Calculated properties

r²SCAN+rVV10 gives tetragonal AgI (space group P4/nmm) (no spin) a volume per atom of 31 Å^3/atom. As measured, AgI (P6mm) has a volume of 34.45 Å³/atom (diffraction).